First-principles data

Na$_{2}$TiCl$_{4}$ (Pbam, No. 55)
functional: r²SCAN+U
energy of formation: -1.99 eV/atom

rock-salt strontium oxide
functional: DFT-PBE
theoretical band gap: 3.37 eV
experimental value: band gap = 5.8 eV

zinc-blende BP (F-43m), +1.2% uniaxial strain along [111]
functional: DFT-PBEsol
shear modulus (Hill average): 161.1 GPa
Young's modulus (Hill average): 363.6 GPa
energy relative to the unstrained cell: 2.069 meV/atom
uniaxial stress, positive in tension: 4.805 GPa
Poisson's ratio (Hill average): 0.129
experimental value: unstrained BP (F-43m): shear modulus = 136 GPa, Young's modulus = 324 GPa, Poisson's ratio = 0.19

fcc La (Fm-3m), -2% biaxial strain in the (001) plane
functional: DFT-PBEsol
theoretical band gap: 0.00 eV
experimental value: unstrained La (Fm-3m): band gap = 0 eV (a metal, no gap)

ZrTi$_{2}$C$_{3}$ (P-3m1, No. 164)
functional: DFT-PBEsol
volume: 10.8 Å³/atom

Na$_{2}$Sr$_{2}$Ti$_{4}$VSi$_{2}$O$_{16}$(PO$_{4}$) (P1, No. 1)
functional: r²SCAN, of the electrons alone, at long wavelengths
refractive index: 2.036
birefringence: 0.247

Li$_{3}$Cu$_{3}$V$_{2}$Se$_{8}$ (R3m, No. 160)
functional: DFT (r2SCAN)
density-of-states mass of the electrons: 6.461 mₑ
electron mass in the lightest direction: 3.44 mₑ
electron mass in the heaviest direction: 3.47 mₑ
electrons' distance to the next band at their edge: 0.00 eV
density-of-states mass of the holes: 3.988 mₑ
hole mass in the lightest direction: 1.187 mₑ

zircon-type LuPO4 (I41/amd)
functional: DFT (LDA)
mean electron mass: 0.47 m_e

Ho3Pt2Al3Si (P-62m)
functional: DFT-PBE
density: 9.25 g/cm³
energy above competing phases: 107 meV/atom
states at Fermi level: 0.38 per eV per atom

lead bromide (P6$_{3}$mc, No. 186), free-standing 2D crystal, 2 layers
functional: rVV10
cleavage energy: 0.24 J/m2

NbIr$_{2}$Al (P4/mmm, No. 123)
functional: DFT-PBEsol
remark: without LO-TO splitting
top optical phonon: 361 cm-1

zinc-blende aluminum arsenide (F-43m, No. 216), +2.25% biaxial strain in the (001) plane
functional: DFT-PBEsol
static permittivity: 11.9
experimental value: unstrained AlAs (F-43m): static permittivity = 10.06 (300 K)

TaNiAl (Pnma, No. 62)
functional: DFT (r2SCAN)
density: 10.43 g/cm³
energy above competing phases: 138 meV/atom
cohesive energy: 5.74 eV/atom
states at Fermi level: 0.27 per eV per atom

K$_{2}$CuAuBr$_{6}$ (P2$_{1}$/c, No. 14)
functional: r²SCAN+rVV10
density: 4.65 g/cm³
energy above competing phases: 8 meV/atom
cohesive energy: 2.85 eV/atom

InGa2BN4 (Pm)
functional: DFT-PBE
density: 6.048 g/cm³
mean distance to the nearest neighbour: 1.802 Å
lattice constant a: 5.048 Å
lattice constant b: 3.130 Å
lattice constant c: 5.580 Å
β of the conventional cell: 90.35 °

PbF2 (Pmn21)
functional: DFT (r2SCAN)
energy of formation: -2.53 eV/atom
experimental value: PbF2 (orthorhombic, Pnma): formation enthalpy = -664 kJ/mol

iron vanadate (P2$_{1}$/c, No. 14)
functional: r²SCAN+U
theoretical least direct gap: 2.61 eV
experimental value: FeVO4 (phase I, P-1): band gap = 2.1 eV

BaIn$_{4}$ (I4/mmm, No. 139)
functional: DFT (r2SCAN)
highest vibration at Γ, without the longitudinal shift: 162 cm⁻¹
lowest optical vibration: -2 cm⁻¹

AgZnIn$_{4}$ (I422, No. 97)
functional: PET-OMAD, quasi-harmonic to first order, on a structure that the potential relaxed and DFT didn't
mean linear thermal expansion at 300 K by a learned potential: 33.7 10⁻⁶/K
thermal expansion along a at 300 K by a learned potential: 50.5 10⁻⁶/K
thermal expansion along b at 300 K by a learned potential: 50.5 10⁻⁶/K
thermal expansion along c at 300 K by a learned potential: -0.1 10⁻⁶/K

TaNbC$_{2}$ (P-6m2, No. 187)
functional: PET-OMAD-S (machine-learned potential)
volume: 12.9 Å³/atom

Ti$_{5}$Se$_{4}$ (I4/m, No. 87), -0.75% biaxial strain in the (001) plane
functional: DFT-PBE
theoretical band gap: 0.00 eV

Rh$_{2}$AlGe$_{2}$ (P-3m1, No. 164)
functional: DFT (r2SCAN)
density: 8.07 g/cm³
energy above competing phases: 137 meV/atom
cohesive energy: 4.99 eV/atom
states at Fermi level: 0.20 per eV per atom

(NO2)H3F4 (Cm)
functional: BSE on r²SCAN
linear dichroism of the N K edge: 23.333 Mb
depth of the N K edge's first peak under the conduction band by the Bethe-Salpeter equation: 10.1 eV

GaAl$_{2}$As$_{3}$ (I-4m2, No. 119), on the lattice of GaAl2P3
functional: HSE06@PBE
theoretical smallest direct gap: 2.226 eV

Li$_{2}$OsO$_{4}$ (C2/m, No. 12)
functional: DFT (r2SCAN)
volume: 11.0 Å³/atom

hexagonal (2H) AlGaN$_{2}$ of thickness 5 µm and dopant concentration 2.3·10¹⁶ cm⁻³
functional: PBE electron-phonon scattering with PBE bands corrected to HSE06, in an energy-diffusion equation
electrons' drift velocity at breakdown: 0.838 10⁷ cm/s

Co$_{3}$NiSi$_{8}$ (Cmmm, No. 65), at 10 GPa
functional: DFT-PBEsol
volume: 12.0 Å³/atom

A15 Mo$_{3}$Ge
functional: TPSS
theoretical band gap: 0.00 eV
experimental value: band gap = 0 eV (a metal, no gap)

CaCuAl$_{2}$ (Cmcm, No. 63)
functional: DFT (r2SCAN)
energy of formation: -0.36 eV/atom

InZrCN (P4/mmm, No. 123)
functional: DFT-PBE
energy of formation: -0.11 eV/atom

SrSiH (Cmcm)
functional: DFT (r2SCAN)
energy of formation: -0.48 eV/atom

1T-SiTe2 (P-3m1)
functional: r²SCAN+rVV10
width of the hyperbolic range of photon energy: 0.30 eV
chroma C*: 8
lightness L*: 66
redness a*: 8
yellowness b*: -1
least plasma energy over polarisations: 1.67 eV